DFT results

Q: What does r2SCAN give for La2 P1 Pt3 (R-3m)?
A: The V/N is 19.4 Å^3/atom.

Q: What does r2SCAN give for CaZrSe3 (Pnma)?
A: The V/N is 25.3 Å^3/atom.

Q: What does r2SCAN give for Pd1 Pt1 Se1 Te3 (P3m1)?
A: The V/N is 24.1 Å^3/atom.

Q: What does SevenNet-0 (machine-learned potential) give for F6 Ge1 Sr1 (Fm-3m)?
A: The V/N is 19.1 Å^3/atom.

Task: estimate the r2SCAN result for Er4 Rh7 Sb6 (Im-3m).
Answer: V/N 19.3 Å^3/atom

Q: What does r2SCAN+rVV10 give for MgMoF8 (P21212)?
A: The V/N is 12.7 Å^3/atom.

Q: What does r2SCAN give for CaLa2Ru (P21/m)?
A: The V/N is 34.2 Å^3/atom.

Q: What does r2SCAN give for Mg16Al12Ge (R3m)?
A: The V/N is 19.6 Å^3/atom.

Task: estimate the HSE06 result for Hg1 Pb3 S1 Te3 (R3m).
Answer: V/N 30.8 Å^3/atom

Q: What does r2SCAN-L give for Pd2 Ta1 (Cmcm) (remark: doubtful)?
A: The V/N is 16.0 Å^3/atom.
When Pd2 Ta1 (Immm) is measured, the volume is 15.36 Å³/atom (diffraction).

Q: What does r2SCAN give for Al8 As1 P7 (P3m1)?
A: The V/N is 20.8 Å^3/atom.

Q: What does r2SCAN give for ZrWN2 (Pnma)?
A: The V/N is 11.1 Å^3/atom.

Task: estimate the r2SCAN+U result for Nb1 O6 V2 (P1).
Answer: V/N 11.4 Å^3/atom

Task: estimate the GFN1-xTB (tight binding) result for Nb6 V1 (R-3).
Answer: V/N 17.4 Å^3/atom

Q: What does r2SCAN give for Lu1 N2 Y1 (P-3m1) (-1.2% biaxial strain in the (0001) plane)?
A: The V/N is 13.8 Å^3/atom.

Task: estimate the r2SCAN+rVV10 result for Rb2MgSnS4 (I-4).
Answer: V/N 28.9 Å^3/atom

Task: estimate the r2SCAN result for Ag4 Ni1 Sc5 (P4/mmm).
Answer: V/N 19.0 Å^3/atom

Task: estimate the r2SCAN result for Al3 Ca1 Ni2 (P6/mmm).
Answer: V/N 15.9 Å^3/atom

Task: estimate the LDA result for B4 Mg1 Rh1 (Cmmm).
Answer: V/N 9.1 Å^3/atom

Task: estimate the r2SCAN result for In1 Nb6 Ta1 (Pm-3).
Answer: V/N 18.5 Å^3/atom

Q: What does PBEsol give for B2 Y1 (I4/mmm)?
A: The V/N is 15.0 Å^3/atom.
Measurements on B2 Y1 (P6/mmm) find a volume of 12.12 Å³/atom (diffraction).

Q: What does r2SCAN give for SrLaGe4 (I-4m2)?
A: The V/N is 24.7 Å^3/atom.

Task: estimate the r2SCAN result for As12 Ca1 Rh4 (Im-3).
Answer: V/N 18.6 Å^3/atom

Q: What does r2SCAN+rVV10 give for Cd2 Mg1 Te4 Zn1 (I-4)?
A: The V/N is 32.5 Å^3/atom.